{"formula": "FeAs2", "sg": "Pnnm", "xc": "PET-OMAD-S (machine-learned potential)", "lowest Γ-point phonon frequency excluding acoustic modes (imaginary reported as negative) [cm⁻¹]": 117.2, "direction-averaged CLTE at room temperature [×10⁻⁶ K⁻¹]": 7.446, "thermodynamic Grüneisen parameter γth at room temperature": 1.237, "CP(T = 300 K) [J/(mol K)]": 68.58, "standard entropy at 298.15 K [J/(mol K)]": 80.31, "expt.": "heat capacity = 74.4 J/(mol K) (löllingite, natural mineral), standard entropy = 80.1 J/(mol K) (298.15 K, evaluated compilation)"}
{"formula": "Al4P3Sb", "sg": "R3m", "xc": "PBEsol", "lowest Γ-point phonon frequency excluding acoustic modes (imaginary reported as negative) [cm⁻¹]": 51.77, "direction-averaged CLTE at room temperature [×10⁻⁶ K⁻¹]": 0.582, "thermodynamic Grüneisen parameter γth at room temperature": 0.082, "CP(T = 300 K) [J/(mol K)]": 171.04, "standard entropy at 298.15 K [J/(mol K)]": 208.80}
{"formula": "Heusler ZrNi2In", "sg": "Fm-3m", "xc": "PBEsol", "lowest Γ-point phonon frequency excluding acoustic modes (imaginary reported as negative) [cm⁻¹]": 106.5, "direction-averaged CLTE at room temperature [×10⁻⁶ K⁻¹]": 11.84, "thermodynamic Grüneisen parameter γth at room temperature": 2.080, "CP(T = 300 K) [J/(mol K)]": 99.80, "standard entropy at 298.15 K [J/(mol K)]": 146.76}
{"formula": "ordered Si0.5Ge0.5", "sg": "R-3m", "xc": "PET-OMAD-S (machine-learned potential)", "lowest Γ-point phonon frequency excluding acoustic modes (imaginary reported as negative) [cm⁻¹]": 76.42, "direction-averaged CLTE at room temperature [×10⁻⁶ K⁻¹]": 4.401, "in-plane (⊥ c) coefficient of linear thermal expansion at room temperature [×10⁻⁶ K⁻¹]": 2.925, "linear thermal expansivity along c at room temperature [×10⁻⁶ K⁻¹]": 7.352, "thermodynamic Grüneisen parameter γth at room temperature": 0.593, "CP(T = 300 K) [J/(mol K)]": 21.76}
{"formula": "wurtzite cadmium telluride (CdTe)", "sg": "P6_3mc", "xc": "PBEsol", "lowest Γ-point phonon frequency excluding acoustic modes (imaginary reported as negative) [cm⁻¹]": 27.06, "direction-averaged CLTE at room temperature [×10⁻⁶ K⁻¹]": 4.719, "in-plane (⊥ c) coefficient of linear thermal expansion at room temperature [×10⁻⁶ K⁻¹]": 4.712, "linear thermal expansivity along c at room temperature [×10⁻⁶ K⁻¹]": 4.735, "thermodynamic Grüneisen parameter γth at room temperature": 0.496, "CP(T = 300 K) [J/(mol K)]": 48.80, "expt.": "CdTe (F-43m): Grüneisen parameter = -0.85 (limit T to 0 K, from thermal data); CdTe (cubic, F-43m): linear thermal expansion coefficient = 5 10⁻⁶/K, heat capacity = 49.2 J/(mol K) (300 K); CdTe (zincblende, F-43m): linear thermal expansion coefficient = 4.9 10⁻⁶/K (average)"}
{"formula": "cubic magnesium stannide (Mg2Sn)", "case": "P = 1 GPa", "xc": "PBEsol", "lowest Γ-point phonon frequency excluding acoustic modes (imaginary reported as negative) [cm⁻¹]": 198.2, "direction-averaged CLTE at room temperature [×10⁻⁶ K⁻¹]": 14.71, "thermodynamic Grüneisen parameter γth at room temperature": 1.359, "CP(T = 300 K) [J/(mol K)]": 71.91, "standard entropy at 298.15 K [J/(mol K)]": 100.98, "expt.": "Mg2Sn (Fm-3m) at ambient pressure: linear thermal expansion coefficient = 16 10⁻⁶/K (300 K), Grüneisen parameter = 1.27 (high-temperature value, thermal expansion), heat capacity = 72.5 J/(mol K) (300 K), standard entropy = 101.5 J/(mol K) (298 K)"}
{"formula": "HfRh3", "sg": "Pm-3m", "xc": "PET-OMAD-S (machine-learned potential)", "lowest Γ-point phonon frequency excluding acoustic modes (imaginary reported as negative) [cm⁻¹]": 134.6, "direction-averaged CLTE at room temperature [×10⁻⁶ K⁻¹]": 8.580, "thermodynamic Grüneisen parameter γth at room temperature": 2.133, "CP(T = 300 K) [J/(mol K)]": 96.68, "standard entropy at 298.15 K [J/(mol K)]": 136.48}
{"formula": "L12 NbRh3", "xc": "PET-OMAD-S (machine-learned potential)", "lowest Γ-point phonon frequency excluding acoustic modes (imaginary reported as negative) [cm⁻¹]": 154.7, "direction-averaged CLTE at room temperature [×10⁻⁶ K⁻¹]": 8.595, "thermodynamic Grüneisen parameter γth at room temperature": 2.334, "CP(T = 300 K) [J/(mol K)]": 95.80, "standard entropy at 298.15 K [J/(mol K)]": 123.72}
{"formula": "NbCo2Al", "sg": "P4/mmm", "xc": "PBEsol", "lowest Γ-point phonon frequency excluding acoustic modes (imaginary reported as negative) [cm⁻¹]": 166.2, "direction-averaged CLTE at room temperature [×10⁻⁶ K⁻¹]": 8.895, "thermodynamic Grüneisen parameter γth at room temperature": 1.836, "CP(T = 300 K) [J/(mol K)]": 93.04, "standard entropy at 298.15 K [J/(mol K)]": 107.60}
{"formula": "ordered Cd0.25Zn0.75S", "sg": "Cm", "xc": "PET-OMAD-S (machine-learned potential)", "lowest Γ-point phonon frequency excluding acoustic modes (imaginary reported as negative) [cm⁻¹]": 50.89, "direction-averaged CLTE at room temperature [×10⁻⁶ K⁻¹]": 5.913, "thermodynamic Grüneisen parameter γth at room temperature": 0.684, "CP(T = 300 K) [J/(mol K)]": 45.60, "standard entropy at 298.15 K [J/(mol K)]": 62.84}
{"formula": "GaYN2", "sg": "P-4m2", "xc": "PET-OMAD-S (machine-learned potential)", "lowest Γ-point phonon frequency excluding acoustic modes (imaginary reported as negative) [cm⁻¹]": 159.3, "direction-averaged CLTE at room temperature [×10⁻⁶ K⁻¹]": 2.753, "thermodynamic Grüneisen parameter γth at room temperature": 0.499, "CP(T = 300 K) [J/(mol K)]": 78.72, "standard entropy at 298.15 K [J/(mol K)]": 83.84}
{"formula": "BeZn2Se3", "sg": "I-4m2", "xc": "PBEsol", "lowest Γ-point phonon frequency excluding acoustic modes (imaginary reported as negative) [cm⁻¹]": 64.84, "direction-averaged CLTE at room temperature [×10⁻⁶ K⁻¹]": 7.346, "thermodynamic Grüneisen parameter γth at room temperature": 0.839, "CP(T = 300 K) [J/(mol K)]": 136.08, "standard entropy at 298.15 K [J/(mol K)]": 188.40}
{"formula": "fluorite-type AuGa2", "xc": "PET-OMAD-S (machine-learned potential)", "lowest Γ-point phonon frequency excluding acoustic modes (imaginary reported as negative) [cm⁻¹]": 140.4, "direction-averaged CLTE at room temperature [×10⁻⁶ K⁻¹]": 15.38, "thermodynamic Grüneisen parameter γth at room temperature": 1.815, "CP(T = 300 K) [J/(mol K)]": 74.40, "standard entropy at 298.15 K [J/(mol K)]": 128.49}
{"formula": "GaBP2", "sg": "P3m1", "xc": "PET-OMAD-S (machine-learned potential)", "lowest Γ-point phonon frequency excluding acoustic modes (imaginary reported as negative) [cm⁻¹]": 110.0, "direction-averaged CLTE at room temperature [×10⁻⁶ K⁻¹]": 2.229, "in-plane (⊥ c) coefficient of linear thermal expansion at room temperature [×10⁻⁶ K⁻¹]": -1.166, "linear thermal expansivity along c at room temperature [×10⁻⁶ K⁻¹]": 9.021, "thermodynamic Grüneisen parameter γth at room temperature": 0.342, "CP(T = 300 K) [J/(mol K)]": 77.40}
{"formula": "antiperovskite Sc3AlC", "sg": "Pm-3m", "xc": "PBEsol", "lowest Γ-point phonon frequency excluding acoustic modes (imaginary reported as negative) [cm⁻¹]": 186.2, "direction-averaged CLTE at room temperature [×10⁻⁶ K⁻¹]": 7.329, "thermodynamic Grüneisen parameter γth at room temperature": 1.169, "CP(T = 300 K) [J/(mol K)]": 108.55, "standard entropy at 298.15 K [J/(mol K)]": 116.65}
{"formula": "β-HGaO2", "xc": "PET-OMAD-S (machine-learned potential)", "lowest Γ-point phonon frequency excluding acoustic modes (imaginary reported as negative) [cm⁻¹]": 148.1, "direction-averaged CLTE at room temperature [×10⁻⁶ K⁻¹]": 9.074, "thermodynamic Grüneisen parameter γth at room temperature": 1.359, "CP(T = 300 K) [J/(mol K)]": 59.04, "standard entropy at 298.15 K [J/(mol K)]": 49.96, "expt.": "HGaO2 (Pnma): standard entropy = 51.6 J/(mol K) (298.15 K, low-temperature heat capacity calorimetry)"}
{"formula": "alpha-germanium monotelluride (GeTe)", "sg": "R3m", "case": "P = 4.5 GPa", "xc": "PBEsol", "lowest Γ-point phonon frequency excluding acoustic modes (imaginary reported as negative) [cm⁻¹]": 62.10, "direction-averaged CLTE at room temperature [×10⁻⁶ K⁻¹]": 10.14, "in-plane (⊥ c) coefficient of linear thermal expansion at room temperature [×10⁻⁶ K⁻¹]": 12.57, "thermodynamic Grüneisen parameter γth at room temperature": 1.231, "CP(T = 300 K) [J/(mol K)]": 49.10, "standard entropy at 298.15 K [J/(mol K)]": 84.24, "expt.": "GeTe (R3m) at ambient pressure: linear thermal expansion coefficient = 23 10⁻⁶/K (298 K), heat capacity = 52 J/(mol K), standard entropy = 89.2 J/(mol K) (298 K)"}
{"formula": "fluorite-type copper dialuminide (CuAl2)", "xc": "PBEsol", "lowest Γ-point phonon frequency excluding acoustic modes (imaginary reported as negative) [cm⁻¹]": 268.1, "direction-averaged CLTE at room temperature [×10⁻⁶ K⁻¹]": 11.53, "thermodynamic Grüneisen parameter γth at room temperature": 1.530, "CP(T = 300 K) [J/(mol K)]": 68.79, "standard entropy at 298.15 K [J/(mol K)]": 75.84, "expt.": "CuAl2 (I4/mcm): linear thermal expansion coefficient = 16.1 10⁻⁶/K, heat capacity = 73.56 J/(mol K) (290 to 373 K, mean over 17-100 C)"}
{"formula": "RbLaO2", "sg": "R-3m", "xc": "PET-OMAD-S (machine-learned potential)", "lowest Γ-point phonon frequency excluding acoustic modes (imaginary reported as negative) [cm⁻¹]": 74.34, "direction-averaged CLTE at room temperature [×10⁻⁶ K⁻¹]": 5.406, "in-plane (⊥ c) coefficient of linear thermal expansion at room temperature [×10⁻⁶ K⁻¹]": -1.578, "linear thermal expansivity along c at room temperature [×10⁻⁶ K⁻¹]": 19.37, "thermodynamic Grüneisen parameter γth at room temperature": 0.709, "CP(T = 300 K) [J/(mol K)]": 92.68}
{"formula": "HfPd2In", "sg": "Fm-3m", "xc": "PBEsol", "lowest Γ-point phonon frequency excluding acoustic modes (imaginary reported as negative) [cm⁻¹]": 91.69, "direction-averaged CLTE at room temperature [×10⁻⁶ K⁻¹]": 11.79, "thermodynamic Grüneisen parameter γth at room temperature": 2.446, "CP(T = 300 K) [J/(mol K)]": 101.32, "standard entropy at 298.15 K [J/(mol K)]": 174.84}
{"formula": "fluorite-type AuIn2", "case": "P = 4 GPa", "xc": "PET-OMAD-S (machine-learned potential)", "lowest Γ-point phonon frequency excluding acoustic modes (imaginary reported as negative) [cm⁻¹]": 130.5, "direction-averaged CLTE at room temperature [×10⁻⁶ K⁻¹]": 17.79, "thermodynamic Grüneisen parameter γth at room temperature": 2.645, "CP(T = 300 K) [J/(mol K)]": 76.08, "standard entropy at 298.15 K [J/(mol K)]": 133.59}
{"formula": "PdBiSe", "sg": "P2_13", "xc": "PBEsol", "lowest Γ-point phonon frequency excluding acoustic modes (imaginary reported as negative) [cm⁻¹]": 50.93, "direction-averaged CLTE at room temperature [×10⁻⁶ K⁻¹]": 9.483, "thermodynamic Grüneisen parameter γth at room temperature": 1.477, "CP(T = 300 K) [J/(mol K)]": 74.22, "standard entropy at 298.15 K [J/(mol K)]": 124.32}
{"formula": "CuAu-ordered Ga0.5Al0.5N", "xc": "PBEsol", "lowest Γ-point phonon frequency excluding acoustic modes (imaginary reported as negative) [cm⁻¹]": 251.6, "direction-averaged CLTE at room temperature [×10⁻⁶ K⁻¹]": 3.371, "thermodynamic Grüneisen parameter γth at room temperature": 0.787, "CP(T = 300 K) [J/(mol K)]": 33.08, "standard entropy at 298.15 K [J/(mol K)]": 26.82}
{"formula": "chalcopyrite copper gallium selenide (CuGaSe2)", "xc": "PBEsol", "lowest Γ-point phonon frequency excluding acoustic modes (imaginary reported as negative) [cm⁻¹]": 63.94, "direction-averaged CLTE at room temperature [×10⁻⁶ K⁻¹]": 7.793, "thermodynamic Grüneisen parameter γth at room temperature": 0.905, "CP(T = 300 K) [J/(mol K)]": 95.00, "standard entropy at 298.15 K [J/(mol K)]": 144.88, "expt.": "linear thermal expansion coefficient = 5.2 10⁻⁶/K (along c, 295 K)"}
{"formula": "tetragonal perovskite PTO (PbTiO3)", "case": "P = 10 GPa", "xc": "PBEsol", "lowest Γ-point phonon frequency excluding acoustic modes (imaginary reported as negative) [cm⁻¹]": 40.84, "direction-averaged CLTE at room temperature [×10⁻⁶ K⁻¹]": 2.436, "thermodynamic Grüneisen parameter γth at room temperature": 0.481, "CP(T = 300 K) [J/(mol K)]": 100.60, "standard entropy at 298.15 K [J/(mol K)]": 122.00, "expt.": "PbTiO3 (distorted CaTiO3 type, P4mm) at ambient pressure: standard entropy = 26.75 cal/(mol K) (298 K); PbTiO3 (perovskite, P4mm) at ambient pressure: linear thermal expansion coefficient = -6 10⁻⁶/K (ceramic); PbTiO3 (P4mm) at ambient pressure: heat capacity = 106 J/(mol K) (single crystal, 298 K, DSC over 298-1273 K)"}
{"formula": "AlB2-type lutetium diboride (LuB2)", "sg": "P6/mmm", "xc": "PBEsol", "lowest Γ-point phonon frequency excluding acoustic modes (imaginary reported as negative) [cm⁻¹]": 362.4, "direction-averaged CLTE at room temperature [×10⁻⁶ K⁻¹]": 6.029, "in-plane (⊥ c) coefficient of linear thermal expansion at room temperature [×10⁻⁶ K⁻¹]": 5.064, "linear thermal expansivity along c at room temperature [×10⁻⁶ K⁻¹]": 7.960, "thermodynamic Grüneisen parameter γth at room temperature": 1.261, "CP(T = 300 K) [J/(mol K)]": 53.40}
{"formula": "w-BN", "sg": "P63mc", "xc": "PBEsol", "lowest Γ-point phonon frequency excluding acoustic modes (imaginary reported as negative) [cm⁻¹]": 468.5, "direction-averaged CLTE at room temperature [×10⁻⁶ K⁻¹]": 1.676, "in-plane (⊥ c) coefficient of linear thermal expansion at room temperature [×10⁻⁶ K⁻¹]": 1.659, "linear thermal expansivity along c at room temperature [×10⁻⁶ K⁻¹]": 1.709, "thermodynamic Grüneisen parameter γth at room temperature": 0.840, "CP(T = 300 K) [J/(mol K)]": 16.362, "expt.": "linear thermal expansion coefficient = 2.7 10⁻⁶/K (wurtzite (w-BN)), linear thermal expansion coefficient = 2.3 10⁻⁶/K (wurtzite, in the basal plane, 300 K), linear thermal expansion coefficient = 2.6 10⁻⁶/K (wurtzite, along c, 300 K), heat capacity = 16.45 J/(mol K) (w-BN, wurtzite, 298.15 K, adiabatic calorimetry)"}
{"formula": "BaPt2", "sg": "Fd-3m", "xc": "PET-OMAD-S (machine-learned potential)", "lowest Γ-point phonon frequency excluding acoustic modes (imaginary reported as negative) [cm⁻¹]": 82.91, "direction-averaged CLTE at room temperature [×10⁻⁶ K⁻¹]": 12.09, "thermodynamic Grüneisen parameter γth at room temperature": 2.093, "CP(T = 300 K) [J/(mol K)]": 75.00, "standard entropy at 298.15 K [J/(mol K)]": 134.82}
{"formula": "CuPt-ordered In0.5Ga0.5P", "sg": "R3m", "xc": "PET-OMAD-S (machine-learned potential)", "lowest Γ-point phonon frequency excluding acoustic modes (imaginary reported as negative) [cm⁻¹]": 56.72, "direction-averaged CLTE at room temperature [×10⁻⁶ K⁻¹]": 4.705, "in-plane (⊥ c) coefficient of linear thermal expansion at room temperature [×10⁻⁶ K⁻¹]": 3.358, "linear thermal expansivity along c at room temperature [×10⁻⁶ K⁻¹]": 7.398, "thermodynamic Grüneisen parameter γth at room temperature": 0.606, "CP(T = 300 K) [J/(mol K)]": 44.84}
{"formula": "diruthenium phosphide (Ru2P)", "sg": "Fm-3m", "xc": "PBE", "lowest Γ-point phonon frequency excluding acoustic modes (imaginary reported as negative) [cm⁻¹]": 196.9, "direction-averaged CLTE at room temperature [×10⁻⁶ K⁻¹]": 7.686, "thermodynamic Grüneisen parameter γth at room temperature": 2.085, "CP(T = 300 K) [J/(mol K)]": 71.40, "standard entropy at 298.15 K [J/(mol K)]": 90.63}
{"formula": "NiAs-type PtSn", "sg": "P6_3/mmc", "case": "P = 2 GPa", "xc": "PET-OMAD-S (machine-learned potential)", "lowest Γ-point phonon frequency excluding acoustic modes (imaginary reported as negative) [cm⁻¹]": 83.18, "direction-averaged CLTE at room temperature [×10⁻⁶ K⁻¹]": 9.672, "in-plane (⊥ c) coefficient of linear thermal expansion at room temperature [×10⁻⁶ K⁻¹]": 12.52, "linear thermal expansivity along c at room temperature [×10⁻⁶ K⁻¹]": 3.980, "thermodynamic Grüneisen parameter γth at room temperature": 2.044, "CP(T = 300 K) [J/(mol K)]": 49.18, "expt.": "PtSn (P63/mmc) at ambient pressure: heat capacity = 50.2 J/(mol K) (298.15 K)"}
{"formula": "tetragonal zirconium dihydride (ZrH2)", "xc": "PBEsol", "lowest Γ-point phonon frequency excluding acoustic modes (imaginary reported as negative) [cm⁻¹]": 1069, "direction-averaged CLTE at room temperature [×10⁻⁶ K⁻¹]": 5.323, "thermodynamic Grüneisen parameter γth at room temperature": 1.212, "CP(T = 300 K) [J/(mol K)]": 29.682, "standard entropy at 298.15 K [J/(mol K)]": 33.96, "expt.": "linear thermal expansion coefficient = 9.3 10⁻⁶/K (polycrystal, 297 to 573 K, X-ray diffraction), heat capacity = 31 J/(mol K) (single crystal, 298 K), standard entropy = 35.01 J/(mol K) (298.15 K, evaluated compilation)"}